Calculated properties

formula & space group & measured & functional & calculated min. direct gap (incl. SOC) [eV] \\
\hline
YCu2ScTe4 & P2/m & - & r2SCAN+rVV10 & 0.53 \\
RbAgPbCl4 & P21/m & - & r2SCAN+rVV10 & 3.05 \\
Ag$_2$Pb$_3$Se$_4$ & C2/m, no. 12 & - & r2SCAN+rVV10 & 0.65 \\
Pb2ScPaO6 & #12 & - & r²SCAN & 2.04 \\
La2SiO4I2 & P-1 & - & r2SCAN+rVV10 & 3.45 \\
Cs4PoSe & P4/mmm & - & r2SCAN+rVV10 & 1.39 \\
Cs$_2$TlTiOF$_5$ & I4mm, no. 107 & - & r²SCAN & 3.80 \\
Na$_3$WN$_3$ & Cc, no. 9 & - & r²SCAN & 2.15 \\
Sr4Bi2O9 & P21/c & - & r²SCAN & 1.53 \\
TlNb(AsO4)2 & P-3m1 & - & r²SCAN & 3.28 \\
Cs$_3$Au$_3$As$_2$ & R$\bar{3}$m, no. 166 & - & r2SCAN+rVV10 & 1.59 \\
TlF4 & C2/m & - & r2SCAN+rVV10 & 3.02 \\
Na$_2$LiI$_2$Br & Cmc2$_1$, no. 36 & - & r2SCAN+rVV10 & 4.37 \\
BaTiPoO$_6$ & P$\bar{3}$1c, no. 163 & - & r²SCAN & 1.85 \\
AcNbO$_4$ & I4$_1$/a, no. 88 & - & r²SCAN & 4.98 \\
Li$_6$Sr$_3$Ta$_2$O$_{11}$ & Pmma, no. 51 & - & r²SCAN & 4.82 \\
KIn$_5$I$_6$ & C2/m, no. 12 & - & r2SCAN+rVV10 & 1.63 \\
Bi$_3$ScO$_6$ & R$\bar{3}$, no. 148 & - & r²SCAN & 2.67 \\
ThSnI$_6$ & P$\bar{3}$1c, no. 163 & - & r2SCAN+rVV10 & 2.13 \\
HgNb$_2$O$_6$ & C2/m, no. 12 & - & r²SCAN & 3.05 \\
Ba$_2$Bi$_2$O$_5$ & P2$_1$/c, no. 14 & - & r²SCAN & 2.27 \\
Y$_4$Te$_3$S$_4$ & C2/m, no. 12 & - & r2SCAN+rVV10 & 1.61 \\
Rb$_2$SnTe$_2$ & Cmc2$_1$, no. 36 & - & r2SCAN+rVV10 & 1.25 \\
BiAlF$_6$ & R$\bar{3}$, no. 148 & - & r²SCAN & 5.10 \\
TlYSnBr6 & P-31c & - & r2SCAN+rVV10 & 3.16 \\
Sr$_4$Al$_6$WO$_{16}$ & I$\bar{4}$3m, no. 217 & - & r²SCAN & 4.16 \\
Ag$_2$Mo$_3$Te$_3$O$_{16}$ & C2, no. 5 & band gap 2.85 eV & r²SCAN & 2.19 \\
Hf(SeO4)2 & P-3m1 & - & r2SCAN+rVV10 & 4.54 \\
CsYSnBr$_6$ & P312, no. 149 & - & r2SCAN+rVV10 & 3.42 \\
BaSn$_2$O$_3$ & C2, no. 5 & - & r²SCAN & 2.21 \\
CaTe$_2$ & I4/mcm, no. 140 & - & r2SCAN+rVV10 & 1.38 \\
CaYAgTe$_3$ & Cmcm, no. 63 & - & r2SCAN+rVV10 & 1.03 \\